Simulation summary

Cu2Sr (P6/mmm) by r2SCAN meta-GGA → formation energy 0.0 eV/atom
anti-CdI2-type Ta2C, at 9 GPa by rev-vdW-DF2 → softest optical mode frequency at q = 0 (negative if unstable) 134.0 cm^-1
Cu (Fm-3m) by MEAM (force field) → volume 12 Å³/atom; vs measured: volume 11.81 Å³/atom (diffraction)
ScCsS2 (R-3m) by DFT (PBE) → volume 26 Å³/atom
RbMgAlF6 (Imma) by r2SCAN meta-GGA → centre of gravity of the occupied Rb p-orbital PDOS -7.18 eV, F p-band minimum minus Rb p-band maximum 3.25 eV
body-centered tetragonal In by DFT (PBE) → ρ 6.950 g/cm^3, average nearest-neighbor distance ⟨dNN⟩ 3.330 angstrom, mean separation ⟨d⟩ between indium and its 12 closest neighbors 3.395 angstrom; vs measured: density 7.362 g/cm³ (printed as specific gravity)
NbNBr2 (Imm2) by an independent-particle absorption spectrum (r²SCAN+D4, shifted to HSE06's gap) (remark: by direct transitions alone, 0.27 eV above the indirect gap) → E(α = 1 μm⁻¹) 1.73 eV
Sc2MgS4 (C2/m) by r²SCAN+rVV10 → volume 20 Å³/atom; vs measured: Sc2MgS4 (Fd-3m): volume 21.43 Å³/atom (diffraction)